1. SmPO4 (space group P6422): HSE06 (remark: 4f levels left out) computed least direct gap 7.16 eV
2. Cr1 O6 Y2 Zn1 (space group P-1, No. 2): r2SCAN+U computed least direct gap 0.71 eV
3. TbScO3 (space group Pnma), on the r2SCAN structure: DD-RSH-CAM (remark: 4f levels left out) computed least direct gap 7.81 eV; vs observed: TbScO3 (Pnma): band gap = 5.61 eV (film, ellipsometry)
4. La2 O6 Pd1 Rh1 (space group C2/m, No. 12): HSE06 computed least direct gap 1.81 eV
5. Ac1 O6 Pu1 Sc1 (space group P-31c, No. 163): HSE06 computed least direct gap 2.68 eV
6. ZnS2O6F2 (space group P-3): HSE06 computed least direct gap 8.13 eV, computed band gap with spin-orbit coupling 7.37 eV
7. Bi1 O3 Rb3 (space group P213, No. 198): HSE06 computed least direct gap 4.31 eV, computed band gap with spin-orbit coupling 4.22 eV, computed least direct gap with spin-orbit coupling 4.22 eV
8. m-LaVO4: HSEsol computed least direct gap 5.40 eV